{"formula": "bcc gold", "lab value": "Au (Fm-3m): volume 16.96 Å³/atom (diffraction)", "xc": "r2SCAN meta-GGA", "V/N [Å^3/atom]": 18}
{"formula": "TiTcAl₆", "sg": "P4/mmm, no. 123", "xc": "r2SCAN meta-GGA", "remark": "the magnetic order is undecided", "magnetization M [Bohr magnetons per atom]": 0.0}
{"formula": "ZrS₂ (zirconium disulfide)", "sg": "P3̄m1, no. 164", "xc": "DFT-LDA", "V/N [Å^3/atom]": 21}
{"formula": "Cu₂SiSe₄", "sg": "I4̄2m, no. 121", "xc": "r2SCAN meta-GGA", "ΔE_f [eV atom⁻¹]": -0.3}
{"formula": "monoclinic hafnia(010)", "case": "7.7 Å film", "xc": "SevenNet-0 (machine-learned potential)", "specific surface energy [J m-2]": 2.3}
{"formula": "RaAc₂Te₃S₃", "sg": "Pmmn, no. 59", "xc": "rev-vdW-DF2", "theoretical density [g/cm³]": 7.08, "density of states at the Fermi energy [per eV per atom]": 0.17}
{"formula": "LaAuSb", "sg": "P6₃/mmc, no. 194", "xc": "r2SCAN+rVV10", "theoretical density [g/cm³]": 9.51, "cohesion energy [eV atom⁻¹]": 4.72, "density of states at the Fermi energy [per eV per atom]": 0.04}
{"formula": "K₂ZnO₂", "sg": "I4/mmm, no. 139", "xc": "HSE06 hybrid DFT", "calculated band-gap energy [eV]": 3.5}
{"formula": "K3TlF4", "sg": "I4/mmm", "xc": "HSE06 hybrid DFT", "calculated band-gap energy [eV]": 5.2}
{"formula": "cubic zinc selenide", "case": "-1.5% biaxial strain in the (001) plane", "lab value": "unstrained ZnSe (F-43m): volume 22.76 Å³/atom (diffraction)", "xc": "Stillinger-Weber (force field)", "V/N [Å^3/atom]": 22}
{"formula": "3R-tungsten disulfide", "sg": "R3m, no. 160", "case": "two-dimensional structure, 1 layer", "xc": "r2SCAN+D3(BJ)-ATM", "conduction band minimum below the vacuum level [eV]": 4.0}
{"formula": "Rb₂HfF₆ (rubidium hexafluorohafnate)", "sg": "P3̄m1, no. 164", "xc": "r2SCAN, of the electrons alone, at long wavelengths", "double refraction": 0.018, "refraction index": 1.474}
{"formula": "La₂AcIn", "sg": "P4/mmm, no. 123", "xc": "linear response in PBEsol", "electron-phonon coupling parameter λ_el-ph": 1.42}
{"formula": "Rb", "sg": "Im-3m", "case": "at 1.5 GPa", "lab value": "Rb (Im-3m) at ambient pressure: volume 88.37 Å³/atom (77 K, diffraction)", "xc": "AM05", "V/N [Å^3/atom]": 67}
{"formula": "PbC4F2", "sg": "P-1", "xc": "r2SCAN+rVV10", "theoretical density [g/cm³]": 5.60, "decomposition energy (negative if stable) [meV per atom]": 30, "cohesion energy [eV atom⁻¹]": 6.18, "density of states at the Fermi energy [per eV per atom]": 0.00}
{"formula": "MnFe₂ZrTe₂", "sg": "P4̄m2, no. 115", "xc": "DFT (PBE)", "magnetization M [Bohr magnetons per atom]": 0.5}